Simulation summary

* (010) VCu2CsTe4 surface (space group Ama2, #40): DFT (r2SCAN) surface energy per unit area 0.12 J m-2
* Al10Ge2O19 (space group Cmc21, #36): DFT (r2SCAN) highest thickness-shear piezoelectric coupling K² 0.4 %, largest effective transverse piezoelectric coefficient of a clamped film 0.25 C m⁻², energy-harvesting figure of merit FOM_max 0.99 GPa
* CaZnFeAs2O10 (space group P-1, #2): r2SCAN+U and HSE06 wavenumber of the most intense infrared band 698 1/cm, integrated molar absorption coefficient of the strongest IR band 1588 km/mol, ΣI_IR 8522 km/mol, maximum polar LO phonon wavenumber 962 1/cm
* rutile RuO2(110) on top of trigonal Ge2Sb2Te5(0001): r2SCAN+rVV10 minimum distance across the interface d_min 2.37 Å, potential step due to the interface dipole 0.82 eV
* Lu2Si2O7 (space group P43212): r2SCAN + spin-orbit coupling r2SCAN band gap with spin-orbit coupling 5.77 eV; vs experiment: Lu2Si2O7 (C2/m): optical gap 7.15 eV (10 K, exciton peak in synchrotron VUV luminescence excitation)
* CuEr2B4O10 (space group P21/c, #14): r2SCAN+U Curie–Weiss temperature excluding 4f moments 0.82 K
* Sn3In3Au6Mg3Li7Na2 (space group P3m1, #156): r2SCAN+rVV10 shear modulus 29 GPa, modulus of elasticity 74 GPa
* GaZn2O2N (space group Cmc21, #36): r2SCAN shifted to the HSE06 gap refractive index in the long-wavelength limit 2.05, high-frequency dielectric constant 4.20, refractive index at a wavelength of 589 nm 2.15, birefringence Δn at long wavelengths 0.023, Δn(589 nm) 0.030, E_onset (direct absorption, α = 1/μm) 2.67 eV